Pd₂Te₃ (R3̄m) by r2SCAN+rVV10 → E_exfol 58.0 meV/Å², E_exfoliation 160 meV atom⁻¹, N(E_F) of the monolayer 0.72 per eV per atom, Φ_monolayer 5.14 eV, layer height h from lowest to highest nucleus 6.54 Å
ordered Mg₀.₇₅Hg₀.₂₅S (P4̄3m), -0.75% uniaxial strain along [001] by GLLB-SC → theoretical energy band gap 3.52 eV
MnCr₂GeSe₆ (R3) by r2SCAN+U and HSE06 → C11 123 GPa, C12 49.1 GPa, C13 49.1 GPa, C33 113 GPa, C44 42.5 GPa, C14 -5.0 GPa
chalcopyrite CuBS₂ by AMSET without the carriers' screening of phonons (r2SCAN's bands fitted to HSE06's, with spin-orbit coupling) → polar optical phonon (POP) fraction of intrinsic hole scattering at 600 K 97 %, thermoelectric power factor (PF) anisotropy ratio, best/worst axis, with hole doping optimized for the best axis (AMSET, T = 600 K) 1.4, peak thermoelectric power factor (PF) for holes along the most favorable axis calculated with AMSET at 600 K 34.6 μW/(cm K²), AMSET electrical conductivity at 600 K for a hole concentration of 10¹⁹ cm⁻³ 32 S/cm, hole mobility at p = 10¹⁹ cm⁻³ and 600 K (AMSET) 20 cm² V⁻¹ s⁻¹
LaBi₂O₄Cl (P4/mmm) by r2SCAN meta-GGA → E_hull 0.0 meV atom⁻¹, cohesive energy E_c 4.82 eV per atom, theoretical density 7.62 g cm⁻³, ΔH_f (incl. SOC) -2.066 eV per atom
diantimony triselenide(010) surface (P2₁/c), top layer Se, then Se and 2 Sb by r2SCAN+rVV10 → theoretical surface band gap 1.12 eV
P-4m2 InGaAs2(100) [zincblende (110)] on P-4m2 AlGaAs2(100) [zincblende (110)] by HSE06 hybrid DFT (remark: not checked against measurements) → VBM of InGaAs₂ relative to AlGaAs₂ 0.41 eV, CBM of InGaAs₂ relative to AlGaAs₂ -0.77 eV
Ca₃B₂N₄ (Pnnm), substitutional C impurity at the N site (C_N), site 4g at 0.08 0.75 0, in the growth that favours it most by r2SCAN with HSE06 band edges → formation energy with the Fermi level at midgap 1.60 eV
wurtzite cadmium(II) selenide (P6₃mc), +1% biaxial strain in the (10-10) plane by PET-OMat-S (machine-learned potential) → cell volume per atom 30.2 Å³/atom [measured: unstrained CdSe (P63mc): volume 28.05 Å³/atom (diffraction)]
Rb₃KCu₂Sb₂ (Pm) by HSE06 hybrid DFT → formation energy per atom -0.39 eV per atom
L10 NiPt by r2SCAN meta-GGA → absorption cross section per unit volume of a small sphere in water from 400 to 700 nm 13 μm²/μm³, absorption cross section per unit volume of a small sphere in water from 700 to 1350 nm 3.1 μm²/μm³
Ti₃Al₅ (Fmm2) by SCAN → cell volume per atom 16.2 Å³/atom
ruthenium diboride (P6/mmm) by r2SCAN meta-GGA → root-mean-square band velocity at E_F 4.31 10⁵ m/s, Drude plasma frequency for E ∥ a 5.81 eV, b-axis plasma energy ħω_p 5.81 eV, plasma energy along the c direction 6.79 eV
Li₄CuPu₃S₈ (R3̄m) by r2SCAN meta-GGA → plasma frequency 0.88 eV, rms Fermi velocity ⟨v_F²⟩^(1/2) 0.97 ×10⁵ m/s, ρ_0λ product 68.0 ×10⁻¹⁶ Ω m², minimum plasma frequency 0.75 eV, largest principal plasma frequency 0.94 eV, resistivity × MFP along the best axis 57.0 ×10⁻¹⁶ Ω m²
C₅H₁₁Cl₂O₃V (P1̄) by r2SCAN+rVV10 → nearest-neighbour H–C distance 1.09 Å, nearest-neighbour C–O distance 1.42 Å, nearest-neighbour V–O distance 1.58 Å, nearest-neighbour V–Cl distance 2.25 Å
Fe₃Ge (Pm3̄n) by r2SCAN meta-GGA → absorption cross section per unit volume of a small sphere in water from 400 to 700 nm 14 μm²/μm³, absorption cross section per unit volume of a small sphere in water from 700 to 1350 nm 4.4 μm²/μm³